## SeSi<sub>2</sub>Te<sub>5</sub>Tl<sub>4</sub> in P-1
derived from AMSET without the carriers' screening of phonons (r2SCAN's bands fitted to HSE06's, with spin-orbit coupling), and from the phonons' Boltzmann equation (r2SCAN+rVV10) results
peak figure of merit with electrons at 600 K for the lattice scaled from 300 K: 1.46

## O<sub>6</sub>Pb<sub>2</sub>SbY in C2/m, neutral point defect V<sub>Sb</sub>, 40-atom cell
DFT (LDA) results
computed widest gap near the Fermi level: 1.424 eV
computed gap between filled and empty levels: 0.000 eV

## cubic BaTiO3 in Pm-3m
DFT (r2SCAN) results
electrons per atom (filled shells, Ba 5p): 5.9
band centre from the valence band top (filled shells, Ba 5p): -9.98 eV
electrons per atom (filled shells, Ti 3d): 2.0
band centre from the valence band top (filled shells, Ti 3d): -2.95 eV
electrons per atom (filled shells, O 2p): 5.1
band centre from the valence band top (filled shells, O 2p): -1.99 eV

## Bi25GaO39 in P1, Ni on Ga's site
r2SCAN with HSE06 band edges results
transition level above valence band (0/-1): 1.92 eV
transition level below conduction band (0/-1): 1.50 eV
transition level above valence band (-1/-3): 3.19 eV

## AlAs<sub>3</sub>In<sub>5</sub>Sb<sub>3</sub> in Amm2
MACE-MPA-0 (machine-learned potential) results
formation energy: 0.00 eV/atom

## eulytine (bismuth orthosilicate)
DFT (r2SCAN) results
remark: signs depend on the cell's orientation
ions' part of the Pockels coefficient (r41): -0.08 pm/V

## wolframite-type NiMoO4 in P2/c
optB88-vdW results
computed band gap: 0.33 eV
experiment: band gap 1.7 eV (polycrystal, 295 K, optical reflectance edge)

## zinc-blende GeSi, F<sub>i</sub>-O<sub>i</sub> associate, an ordered alloy
DFT (r2SCAN) results
remark: F_i can rearrange into a lower defect
binding energy (positive if they attract) (F_i(-1) + O_i(0) → F_i–O_i(-1)): 0.61 eV

## Cd2TeSe in P-4m2, at 300 K
r2SCAN+rVV10 results
lattice thermal conductivity (a): 3.6 W/(m K)
lattice thermal conductivity (b): 3.6 W/(m K)
lattice thermal conductivity (c): 3.4 W/(m K)

## Br<sub>2</sub>CoO<sub>3</sub>Sb<sub>2</sub> in P-1
the RPA on the spins' coupling (on r2SCAN+U's orbitals) results
remark: too small to rank the orders
lead of parallel spins by the RPA: -3 meV per magnetic atom

## Pb(111)/single-layer MoS<sub>2</sub> contact
r2SCAN+rVV10 results
unrelaxed work of separation: 0.448 J/m²
spacing: 3.23 Å
work function of the contact: 3.85 eV
change of vacuum level on adding the sheet: 0.690 eV

## Na6CdCl8 in Fm-3m
DFT (r2SCAN) results
rms displacement along one axis at 298 K (Na): 0.149 Å
rms displacement along one axis at 298 K (Cd): 0.129 Å
rms displacement along one axis at 298 K (Cl): 0.134 Å

## F<sub>6</sub>H<sub>8</sub>Ni<sub>12</sub>O<sub>14</sub>Zn in C2/m
r2SCAN+U results
remark: the magnetic order is undecided
largest atomic moment: 1.71 μB
magnetisation: 0.25 T
lead of parallel spins over the best other order: -52 meV per magnetic atom

## K2NaBrF2 in P4/mmm
r2SCAN shifted to the HSE06 gap results
refractive index at 589 nm (across c): 1.54
refractive index at 589 nm (along c): 1.55

## CoInRhTi in I-4m2
OFR2 results
magnetic moment: 0.00 μB/atom

## Ir<sub>7</sub>Mo in P-6m2
DFT (r2SCAN) results
volume: 14.3 Å³/atom

## AgSeTeY in P2<sub>1</sub>
hybrid DFT (HSE06) results
computed band gap: 1.44 eV

## layered double perovskite CuLa<sub>2</sub>O<sub>6</sub>Sn
r2SCAN+U results
mean Bader charge (La): 2.16 e
mean Bader charge (Cu): 1.15 e
mean Bader charge (Sn): 2.55 e
mean Bader charge (O): -1.34 e

## LaNb2O6 in C2/m
DFT (r2SCAN) results
remark: metallic, and in good metals electrons carry most of the heat
bulk over shear modulus: 2.19
longitudinal sound speed: 6.28 km/s
transverse sound speed: 3.35 km/s
mean sound speed: 3.74 km/s
Debye temperature: 459 K
minimum lattice thermal conductivity: 1.2 W/(m K)

## Fm-3m TaN(100) on Fm-3m CaO(100)
r2SCAN+rVV10 results
remark: this method failed a lab check: work of separation
work of separation: 0.866 J/m²

## Ba<sub>2</sub>Ge<sub>5</sub>N<sub>8</sub> in Pmn2<sub>1</sub>, mobile electrons
HSE06 with spin–orbit coupling results
Seebeck coefficient at 600 K (doping 1e+18 per cm³): -427 μV/K
Seebeck coefficient at 600 K (doping 1e+19 per cm³): -235 μV/K
Seebeck coefficient at 600 K (doping 1e+20 per cm³): -84 μV/K

## AgGe<sub>4</sub>Pt<sub>3</sub>Y<sub>2</sub> in P-4m2, neutral point defect V<sub>Pt</sub> (4-fold site), 30-atom cell
DFT (r2SCAN) results
density of states within about 0.4 eV of the Fermi level: 0.376 states/eV per atom

## Al<sub>2</sub>O<sub>7</sub>Si<sub>2</sub> in C2/c, at 300 K
DFT (r2SCAN) results
lattice thermal conductivity within one 100 nm grain (a): 10 W/(m K)
lattice thermal conductivity within one 100 nm grain (b): 10 W/(m K)
lattice thermal conductivity within one 100 nm grain (c): 11 W/(m K)

## KO<sub>2</sub>Sb in C2/c
DFT (r2SCAN) results
mean phonon frequency (K): 128 cm-1
mean phonon frequency (Sb): 161 cm-1
mean phonon frequency (O): 382 cm-1

## Y5Ge4 in Cmce, Ge and Y on each other's sites, charge: 0
DFT (r2SCAN) results
remark: ends as another defect, in which an exchanged atom lies far from the site that it was given
energy to exchange two nearby atoms: 4.78 eV

## Ca<sub>2</sub>Ga<sub>2</sub>O<sub>5</sub> in Ima2, -1% biaxial strain in the (001) plane
HSEsol results
computed smallest direct gap: 4.034 eV

## Ir<sub>5</sub>La<sub>2</sub>P<sub>2</sub> in P4/mmm
DFT (r2SCAN) results
unscreened plasma energy of free electrons: 3.30 eV
least unscreened plasma energy over polarisations: 1.97 eV
lowest plasmon: 16.14 eV
plasmonic quality −ε1/ε2 at 633 nm: 0.05
sunlight absorbed by an opaque piece: 42 %
daylight through a 10 nm film: 22 %

## RuGa2 in Fddd
DFT (r2SCAN) results
electronic permittivity: 24.9
ionic permittivity: 38.0
refractive index: 4.99
birefringence: 0.508
reflectance below the gap: 0.444
electronic polarisability: 8.91 Å³ per formula unit

## CaF<sub>6</sub>LiPd in P4<sub>2</sub>nm
DFT (r2SCAN) results
quadrupole coupling size (Ca): 2.53 MHz
highest NQR line (Ca): 0.494 MHz

## beta-tantalum oxynitride, point defect O<sub>i</sub>
hybrid DFT (HSE06) results
transition level above valence band (+4/+3): 0.66 eV
transition level below conduction band (+4/+3): 2.49 eV
transition level above valence band (+3/+2): 0.81 eV
transition level below conduction band (+3/+2): 2.34 eV

## Bi<sub>7</sub>La<sub>3</sub> in Cmmm
r2SCAN+rVV10 results
density: 9.93 g/cm³

## ScMnP in Cmcm
DFT (r2SCAN) results
shear modulus: 66 GPa
Young's modulus: 159 GPa